Laboratory data

## BaP2O6 (P212121, Z = 4, 293 K, diffraction)
Measured results
cell volume V: 502.2 Å³

## KAl3(SO4)2(OH)6 (alunite, R-3m, hexagonal axes, 78 atoms per cell)
Measured results
cell volume V: 726.6 Å³

## HoN (Fm-3m, 8 atoms per cell, diffraction)
Measured results
cell volume V: 115.8 Å³

## SnO2 (tetragonal, P42/mnm, 6 atoms per cell, polycrystal, minority phase in sintered SnTe pellet, powder XRD Rietveld)
Measured results
cell volume V: 72.55 Å³